DFT results

formula  symmetry  functional  result  observed
orthorhombic In3BiO7  Cmcm  LAK  calculated smallest direct gap 0.599 eV  -
GaAl3N4  Pm  DFT-HSE06  calculated least direct gap 4.95 eV; density 4.04 g/cm³; energy above competing phases 4 meV/atom  Al0.75Ga0.25N (alloy, wurtzite, P63mc): band gap = 5.25 eV (film, 300 K, deep-UV photoluminescence)